Calculated properties

compound & symmetry & system & functional & remark & result & experiment \\
\hline
tetragonal Pd$_{2}$PtRh & P4/mmm & - & r²SCAN & - & Fermi-level DOS including spin-orbit effects 1.18 per eV per atom & - \\
SrIn6Sn & Cmmm & - & r²SCAN & - & interband contribution to ε$_{2}$ at 3 eV 5.9; interband contribution to ε$_{2}$ at 5 eV 2.7 & - \\
monoclinic MgO$_{4}$Zn$_{3}$ & Cm & - & r²SCAN & - & NLO coefficient d$_{powder}$ 5.15 pm/V; maximum second-order NLO coefficient d for co-polarized fundamental and SH waves 10.5 pm/V; nonlinear optical Miller delta δ$_{M}$ 0.232 pm/V & - \\
NiCN2 & R-3m & -3% biaxial strain in the (0001) plane & r²SCAN & - & volume per atom 9.4 Å^3/atom & unstrained NiCN2 (P63/mmc): volume 9.98 Å³/atom (293 K, diffraction) \\
TiTaCu2 & P-6m2 & - & PBEsol & without LO-TO splitting & highest phonon wavenumber at q = 0 (without LO–TO splitting) 245 cm^-1 & - \\
monoclinic Br$_{4}$Cl$_{2}$K$_{2}$U & C2/m & - & r²SCAN+U shifted to the HSE06 gap & - & refractive index n at 22° from [100] (λ = 589 nm) 1.74; refractive index at 589 nm for light polarized along b 1.77; refractive index n for 589 nm light polarised at 13° to the c axis 1.78 & - \\
cubic ZnTe(110) on a cubic ZnGa$_{2}$O$_{4}$(110) substrate & - & - & r²SCAN+rVV10 with HSE06 band edges & - & valence band offset E$_{v}$(ZnTe) − E$_{v}$(ZnGa$_{2}$O$_{4}$) 3.18 eV; conduction band offset E$_{c}$(ZnTe) − E$_{c}$(ZnGa$_{2}$O$_{4}$) 0.793 eV & - \\
MnSbS2Cl & Pnma & - & r²SCAN+rVV10 & - & C$_{11}$ 68.3 GPa; C$_{12}$ 33.5 GPa; C$_{13}$ 24.2 GPa; C$_{22}$ 98.7 GPa; C$_{23}$ 30.8 GPa; C$_{33}$ 57.9 GPa & - \\